Calculated properties

In the lab, Bi2Fe4O9 (Pbam) shows an ordered moment of 3.52 μB (single crystal, for Fe, 15 K, single-crystal neutron diffraction). mullite-type Bi2Fe4O9 was studied in PBE0, where its spin moment per Fe atom equals 3.99 μ_B and its spin moment per O atom equals 0.18 μ_B.

Within r²SCAN+D4, Fe3Al2Si3O12 in Ia-3d is found to have a spin moment per Fe atom of 3.53 μ_B.